Calculated properties

| compound | symmetry | case | theory | remark | result | lab value |
|---|---|---|---|---|---|---|
| BaPd4In6 | P-6m2 | - | r²SCAN | metallic, and in good metals electrons carry most of the heat | bulk modulus divided by modulus of rigidity 2.60; longitudinal sound velocity 3.86 km/s; S-wave velocity VS 1.94 km/s; vm 2.18 km/s; θ_Debye 233 K; lower limit of lattice thermal conductivity 0.55 W/m-K | - |
| cubic C (100) on top of InP (100), fit 2 | - | - | r²SCAN+rVV10 | - | minimum interfacial distance 1.81 angstrom | - |
| Ne | Fm-3m | - | PET-OMat-S+D3(BJ) (machine-learned potential) | - | bulk modulus B 15 GPa | Ne (solid, Fm-3m): bulk modulus 1 GPa (isothermal) |
| In2Ta2NbSe6 | R32 | - | r²SCAN | - | imaginary part of the dielectric constant due to interband transitions at 0.5 eV 2.4; imaginary part of the dielectric constant due to interband transitions at 0.75 eV 0.93; imaginary part of the dielectric constant due to interband transitions at 1 eV 4.0; imaginary part of the dielectric constant due to interband transitions at 1.25 eV 4.4; imaginary part of the dielectric constant due to interband transitions at 1.5 eV 9.6; imaginary part of the dielectric constant due to interband transitions at 2 eV 6.0 | - |
| NpCoGe2 | Cmcm | - | r²SCAN | - | number of electrons in occupied 6d states per Np atom 2.5; EF-referenced center of mass of the occupied Np 6d partial DOS -3.08 eV; number of electrons in occupied 5f states per Np atom 4.1; EF-referenced center of mass of the occupied Np 5f partial DOS -0.84 eV; number of electrons in occupied 3d states per Co atom 8.0; EF-referenced center of mass of the occupied Co 3d partial DOS -1.61 eV | - |
| β-SeO2 | - | substitutional Fe impurity at the Se site (site 1 of 2), 25% Fe-doped | PBEsol+DMFT | - | max. long-lived d moment (PM state) 3.782 μ_B; largest instantaneous d-electron local moment 3.905 μ_B | - |
| Pd3Pt12Zn | P4/mmm | - | r²SCAN | - | magnetic moment per atom 0.10 μB/atom | - |
| La3O2Se2 | C2/m | - | r²SCAN | - | formation energy from the elements -2.98 eV atom⁻¹ | - |
| Ruddlesden-Popper Ba2ZrS4 | - | Ba interstitial, under the most favorable growth conditions for the defect | r²SCAN+rVV10 with HSE06 band edges | further charges may be stable; The perfect crystal gains by a distortion that a defect or a carrier set off in another calculation, so it is probably unstable at 0 K, and these numbers are for the undistorted form | ΔHf (EF = E_VBM + Eg/2) -0.21 eV | - |
| Ca6W2N6O | R-3 | - | DD-r²SCANH | - | calculated bandgap energy 2.52 eV | - |
| GaVO3 | P63/mmc | - | GW (G0W0 from r²SCAN) | - | VBM splitting between the two spin channels 2.63 eV; renormalisation factor Z at the valence-band maximum 0.69; Z factor at the conduction band edge 0.70 | - |
| Co5SiB2 | I4/mcm | - | r²SCAN | - | m(Si) -0.04 μ_B | - |
| Na3PmBi2Te6 | C2/m | - | r²SCAN+rVV10 | - | CBM effective mass 0.55 mₑ | - |
| Zr3ScAu4 | I4mm | - | GGA-PBEsol | - | lowest zone-center optical phonon frequency (negative if imaginary) 63.01 cm^-1 | - |
| Y8GeAs3Se4 | R-3m | - | r²SCAN | - | imaginary part of the dielectric constant due to interband transitions at 3 eV 7.3; imaginary part of the dielectric constant due to interband transitions at 5 eV 7.9 | - |
| NaDyP2S6 | P-1 | - | r²SCAN | - | me* (6° from [01−1]) 0.68 mₑ; conduction-band effective mass 17° off the bc-plane normal 1.5 mₑ; me* (15° from [111]) 1.8 mₑ | - |
| 1T-ZrS2 | P-3m1 | - | HSE | without LO-TO splitting | highest Γ-point phonon frequency 341 cm^-1 | highest zone-centre phonon 335 cm⁻¹ (Raman at room temperature) |
| Zr5Os4Ag | P4/mmm | neutral Zr vacancy, at (0, 0, 0.39), Wyckoff 2g, in the Zr-rich regime | r²SCAN | - | E_f (unrelaxed) 3.37 eV | - |
| RbCuF6 | R-3m | - | PET-MAD-S 1.6 (machine-learned potential) | - | elastic tensor component C44 3.86 GPa; Poisson's ratio (Voigt–Reuss–Hill average) 0.353; polycrystalline longitudinal sound velocity 2.864 km/s; transverse wave speed cT in a polycrystalline solid 1.365 km/s; ΘD (elastic) 185.0 K | - |
| Mn3In2Sb3O14 | C2/m | - | r²SCAN+U | - | magnetic moment per atom 0.18 μB/atom | - |
| cubic perovskite LaCrO3 | - | - | r²SCAN+U | - | magnetic moment per atom 0.00 μB/atom | - |
| Ti3NiPt2Ga2Al | Amm2 | - | r²SCAN | - | NN Ni–Al separation 2.43 angstrom; NN Ni–Ga separation 2.45 angstrom; NN Pt–Al separation 2.61 angstrom; NN Ti–Ni separation 2.66 angstrom; NN Ti–Pt separation 2.70 angstrom | - |
| TmCu3I3Br3 | P-31m | interstitial H atom | r²SCAN+rVV10, against HSE06's band edges | 4f levels left out | donor transition level below the conduction band minimum 2.19 eV; acceptor level above the VBM 0.70 eV; depth of the defect's deepest level from the nearer band edge 0.70 eV | - |
| Ni6AlGe | P4/mmm | - | r²SCAN | - | magnetic moment per atom 0.16 μB/atom | - |
| Si2CGe | P63mc | -1.5% (0001) biaxial strain | GFN1-xTB (tight binding) | - | volume 16.2 Å3/atom | - |
| SrIrTeO6 | P-31c | - | r²SCAN shifted to the HSE06 gap | - | calculated optical absorption onset relative to Eg 0.03 eV; E_onset (direct absorption, α = 10/μm) 1.86 eV; α at 589 nm (direct transitions only) 20 per μm; ideal solar cell efficiency η (thickness L = 0.5 μm, direct absorption) 22.1 % | - |
| MnAl2O5 | Cmcm | - | HSE | - | calculated minimum direct energy gap 2.78 eV; calculated density 4.04 g cm⁻³; energy relative to competing phases 37 meV per atom | - |
| Au | Fm-3m | +1.5% uniaxial strain along [001] | HISS | - | volume 17.5 Å3/atom | unstrained Au (Fm-3m): volume 16.88 Å³/atom (293 K, diffraction) |
| Ca2ZnBi2 | Cmc21 | holes | r²SCAN+SOC | The undoped crystal's own electrons and holes change the coefficient by 10 μV/K or more up to 10¹⁹ per cm³ at 300 K, up to 10²⁰ at 600 K and up to 10²⁰ at 900 K, and the second set's often at heavier doping and lower temperature too. Those values, of which some even have their sign reversed, hang on the overlap, and on giving electrons and holes the same relaxation time. r2SCAN can close a real gap. HSE06 gives these bands no gap | thermoelectric power (TEP) at 900 K with doping of 1e+18 per cubic centimetre -20 μV K⁻¹; thermoelectric power (TEP) at 900 K with doping of 1e+19 per cubic centimetre -13 μV K⁻¹; thermoelectric power (TEP) at 900 K with doping of 1e+20 per cubic centimetre 50 μV K⁻¹; thermoelectric power (TEP) at 900 K with doping of 1e+21 per cubic centimetre 46 μV K⁻¹ | - |
| Na5PO4Te | P4/nmm | - | MACE-MPA-0+D3(BJ) (machine-learned potential) | - | formation energy from the elements -1.97 eV atom⁻¹ | - |
| AgBGeO4 | I-4 | - | PBEsol+D3(BJ) | - | calculated bandgap energy 1.70 eV | - |
| Pt3Sb | I4/mmm | - | r²SCAN | - | volume 16.8 Å3/atom | - |